DFT results

## Ca$_{4}$S$_{3}$ (calcium sulfide) (space group R-3m)
PBEsol results
remark: without LO-TO splitting
highest optical phonon frequency at Γ: 286 cm-1

## C1 Hf3 N3 Zr1 (space group Immm)
PET-MAD-S 1.6 (machine-learned potential) results
remark: without LO-TO splitting
highest optical phonon frequency at Γ: 582 cm-1

## wurtzite-stannite Cu2CdGeS4 (space group Pmn21)
r2SCAN results
remark: without LO-TO splitting
highest optical phonon frequency at Γ: 388 cm-1
lab value: highest zone-centre phonon = 388 cm⁻¹ (powder, 295 K, micro-Raman)

## Ca1 O7 Si2 V1 (space group C2)
r2SCAN+U results
remark: without LO-TO splitting
highest optical phonon frequency at Γ: 989 cm-1

## AgCr$_{2}$S$_{4}$ (silver chromium sulfide) (space group Fd-3m)
r2SCAN results
remark: without LO-TO splitting
highest optical phonon frequency at Γ: 369 cm-1

## spinel ZnGa2O4 (space group Fd-3m)
HSE06 results
remark: without LO-TO splitting
highest optical phonon frequency at Γ: 716 cm-1
lab value: highest zone-centre phonon = 714 cm⁻¹ (Raman)

## shirokshinite (KNaMg$_{2}$Si$_{4}$O$_{10}$F$_{2}$)
r2SCAN results
remark: without LO-TO splitting
highest optical phonon frequency at Γ: 1148 cm-1

## Fe-Co-Ni compound Fe$_{8}$CoNi (space group P3m1)
EAM (force field) results
remark: without LO-TO splitting
highest optical phonon frequency at Γ: 282 cm-1

## Cs2CaClI3 (space group Immm)
PBEsol results
remark: without LO-TO splitting
highest optical phonon frequency at Γ: 264 cm-1

## Ac2 Lu2 S1 Te5 (space group Cm)
PBEsol results
remark: without LO-TO splitting
highest optical phonon frequency at Γ: 214 cm-1

## Mn-Al compound MnAl (space group Pm-3m), -0.8% (110) biaxial strain
r2SCAN results
remark: without LO-TO splitting
highest optical phonon frequency at Γ: 321 cm-1

## C5 Mo2 Si3 (space group R3m), +2% (0001) biaxial strain
r2SCAN results
remark: without LO-TO splitting
highest optical phonon frequency at Γ: 836 cm-1

## Ca2SnSiAs4 (space group I-4)
r2SCAN results
remark: without LO-TO splitting
highest optical phonon frequency at Γ: 404 cm-1

## As2 S2 Te1 (space group R3m)
r2SCAN+rVV10 results
remark: without LO-TO splitting
highest optical phonon frequency at Γ: 288 cm-1

## ordered Ba$_{0.25}$Sr$_{0.75}$S (space group P4/mmm)
SevenNet-l3i5 (machine-learned potential) results
remark: without LO-TO splitting
highest optical phonon frequency at Γ: 232 cm-1

## Al2 As1 In3 Sb4 (space group R3m)
optPBE-vdW results
remark: without LO-TO splitting
highest optical phonon frequency at Γ: 331 cm-1

## Ge1 O8 Ti3 (space group Pmmm)
PBEsol results
remark: without LO-TO splitting
highest optical phonon frequency at Γ: 806 cm-1

## La3Tl2Ga (space group P-3m1)
HSE06 results
remark: without LO-TO splitting
highest optical phonon frequency at Γ: 128 cm-1

## Sr3P3N7 (space group P2/c)
r2SCAN results
remark: without LO-TO splitting
highest optical phonon frequency at Γ: 1104 cm-1

## ordered GaP$_{0.75}$Sb$_{0.25}$ (space group R3m)
PBEsol results
remark: without LO-TO splitting
highest optical phonon frequency at Γ: 365 cm-1

## Pt-Cd compound Pt$_{3}$Cd (space group Cmmm)
r2SCAN results
remark: without LO-TO splitting
highest optical phonon frequency at Γ: 198 cm-1

## laitakarite (Bi$_{4}$Se$_{2}$S)
LDA results
remark: without LO-TO splitting
highest optical phonon frequency at Γ: 212 cm-1

## Co-In-Sn compound CoInSn (space group F-43m)
PBEsol results
remark: without LO-TO splitting
highest optical phonon frequency at Γ: 189 cm-1

## MoMnAs (molybdenum manganese arsenide) (space group F-43m)
PBEsol results
remark: without LO-TO splitting
highest optical phonon frequency at Γ: 289 cm-1